DFT results

- ordered LaCuGe0.5Sn0.5(11-20) slab (#187), t_film = 8.8 Å: DFT (LDA) (remark: doubtful) DOS near E_F (about ±0.2 eV) 0.490 states/eV per atom
- Ga2TaV (#38), (001) in-plane biaxial strain of +0.8%: MS-PBEl DOS near E_F (about ±0.2 eV) 0.336 states/eV per atom, average v_F 3.475 10⁵ m/s, E_strained − E_unstrained 2.442 meV atom⁻¹, average in-plane stress (σ_xx + σ_yy)/2 (tensile > 0) 2.280 GPa
- ScPtNiGa (P-6m2): BEEF-vdW DOS near E_F (about ±0.2 eV) 0.650 states/eV per atom
- MnNi2Pt (#123): v2-sregTM DOS near E_F (about ±0.2 eV) 0.631 states/eV per atom, average v_F 3.664 10⁵ m/s, spin polarization near E_F 4.78 %, maximum local spin moment 3.420 Bohr magnetons
- ordered ScAs0.5Sb0.5 (#166), (10-10) in-plane biaxial strain of +0.75%: SCAN DOS near E_F (about ±0.2 eV) 0.162 states/eV per atom, average v_F 6.598 10⁵ m/s
- Ba2FeMoO6 (#123): DFT (PBEsol) DOS near E_F (about ±0.2 eV) 0.310 states/eV per atom, spin polarization near E_F -37.85 %, maximum local spin moment 3.445 Bohr magnetons; vs experiment: Ba2FeMoO6 (Fm-3m): ordered moment 4.1 μB (for Fe, give or take 0.1, at 10 K, by neutron diffraction, on a powder)
- Ir3MgV2(101) slab (#123), t_film = 8.2 Å: DFT (PBEsol) DOS near E_F (about ±0.2 eV) 0.881 states/eV per atom
- In2Ir2MgY (#164): mTASK DOS near E_F (about ±0.2 eV) 0.340 states/eV per atom
- Hf2ZrN (Cmmm), (100) surface, 4.8 Å film: hybrid DFT (HSE06) DOS near E_F (about ±0.2 eV) 0.893 states/eV per atom
- HfMo5 (#65), in the VMo5 lattice: DFT (r2SCAN) DOS near E_F (about ±0.2 eV) 0.420 states/eV per atom, VRH shear modulus G 129.5 GPa, Hill Young's modulus E_H 341.2 GPa, ν_VRH 0.318, longitudinal wave speed c_L in a polycrystal 6.361 km/s, transverse sound velocity v_t of the polycrystalline aggregate 3.289 km/s
- GaMgPt4Y2 (#164): DFT (PBEsol) DOS near E_F (about ±0.2 eV) 0.427 states/eV per atom
- LaZn4Pd (F-43m): hybrid DFT (HSE06) DOS near E_F (about ±0.2 eV) 0.536 states/eV per atom
- Zn2NH (R-3m): DFT (PBEsol) DOS near E_F (about ±0.2 eV) 0.170 states/eV per atom, average v_F 3.739 10⁵ m/s
- Ga5Ti2Zn (#65): DFT (PBEsol) DOS near E_F (about ±0.2 eV) 0.567 states/eV per atom, VRH shear modulus G 78.17 GPa, Hill Young's modulus E_H 190.4 GPa, ν_VRH 0.218, longitudinal wave speed c_L in a polycrystal 5.573 km/s, transverse sound velocity v_t of the polycrystalline aggregate 3.347 km/s
- ordered Hf0.5Zr0.5Mo (#225), in the HfTaMo2 lattice: MGGAC (remark: doubtful: the average over energy may be far from the value at the Fermi level itself, and can even change the other way) DOS near E_F (about ±0.2 eV) 1.546 states/eV per atom
- HfNbSnTi (#99): HLE17 DOS near E_F (about ±0.2 eV) 0.766 states/eV per atom, average v_F 3.411 10⁵ m/s
- Ni4AlGe3 (Im-3m): hybrid DFT (HSE06) DOS near E_F (about ±0.2 eV) 0.236 states/eV per atom
- Bi7La3, (010)-cut slab, thickness t ≈ 13 Å: DFT (PBEsol) DOS near E_F (about ±0.2 eV) 0.527 states/eV per atom
- CrTa3 (#123), in the Ta3W lattice: BLYP (remark: doubtful: the cells may be in different spin or electronic states, so their differences needn't come from the stated change) DOS near E_F (about ±0.2 eV) 1.450 states/eV per atom, average v_F 3.912 10⁵ m/s
- Pd2Ta, (001)-cut slab, ≈12 Å thick, Pd → Ni substitution at the outermost Pd sites: DFT (r2SCAN) DOS near E_F (about ±0.2 eV) 0.731 states/eV per atom
- AgAl2Sc3 (#123), in the Sc3CuAl2 lattice: r2SCAN-L DOS near E_F (about ±0.2 eV) 0.620 states/eV per atom
- InMn7N2 (#123): DFT (r2SCAN) DOS near E_F (about ±0.2 eV) 0.516 states/eV per atom, spin polarization near E_F 27.18 %, maximum local spin moment 3.323 Bohr magnetons
- AlCoNbNi (#216), uniaxial strain ∥ [111]: -1%: hybrid DFT (HSE06) DOS near E_F (about ±0.2 eV) 0.397 states/eV per atom, spin polarization near E_F -4.23 %, maximum local spin moment 1.801 Bohr magnetons
- PdSb2Zr, (100)-cut slab, with a thickness of about 8 Å, orientation given in the ordered crystal's own axes: rVV10 DOS near E_F (about ±0.2 eV) 0.709 states/eV per atom
- NiV5 (#65): DFT (PBEsol) DOS near E_F (about ±0.2 eV) 1.135 states/eV per atom, VRH shear modulus G 62.05 GPa, Hill Young's modulus E_H 169.2 GPa, ν_VRH 0.363, longitudinal wave speed c_L in a polycrystal 6.435 km/s, transverse sound velocity v_t of the polycrystalline aggregate 2.982 km/s
- AgCuLaY(110) slab (#99), t_film = 5.0 Å: DFT (r2SCAN) DOS near E_F (about ±0.2 eV) 1.210 states/eV per atom
- L10 HgPt(110) slab, t_film = 4.2 Å: SG4 (remark: doubtful) DOS near E_F (about ±0.2 eV) 0.536 states/eV per atom
- Ag4GePd4 (#139): hybrid DFT (HSE06) DOS near E_F (about ±0.2 eV) 0.320 states/eV per atom
- Sc3Au2Zn (P4/mmm): DFT (r2SCAN) DOS near E_F (about ±0.2 eV) 0.649 states/eV per atom, VRH shear modulus G 43.79 GPa, Hill Young's modulus E_H 114.9 GPa, elastic stiffness coefficient c11 141.0 GPa, elastic stiffness coefficient c12 83.47 GPa, elastic stiffness coefficient c13 84.37 GPa
- BaMgPt2In (I-4m2), on the lattice of BaMgPt2Al: DFT (LDA) DOS near E_F (about ±0.2 eV) 0.448 states/eV per atom
- Au5Cu (#65): WC DOS near E_F (about ±0.2 eV) 0.272 states/eV per atom
- AuIn2 (#225), +5.4% shear deformation between [001] and [110]: rev-vdW-DF2 (remark: doubtful: the k-mesh, or the interpolation on it, may be too coarse) DOS near E_F (about ±0.2 eV) 0.350 states/eV per atom, average v_F 11.08 10⁵ m/s